## BiInS2Cl2 in P21/m
optB86b-vdW results
magnetic moment: 0.00 μB/atom

## Na2TiO3 in No. 2
HSE results
magnetic moment: 0.00 μB/atom

## U3Cu4Ge4 in Immm
r²SCAN results
magnetic moment: 0.00 μB/atom
measured: net moment 0.464 μB/atom (along a, on a single crystal)

## Ba4FeTaO8 in No. 65
r²SCAN+U results
magnetic moment: 0.00 μB/atom

## InSnBr3 in No. 148
optB86b-vdW results
magnetic moment: 0.00 μB/atom

## SrCuSbOSe2 in No. 11
r²SCAN+rVV10 results
magnetic moment: 0.00 μB/atom

## RbK3Pt2C4 in No. 186
r²SCAN results
magnetic moment: 0.00 μB/atom

## Sr6Si2NH in No. 87
r²SCAN results
magnetic moment: 0.00 μB/atom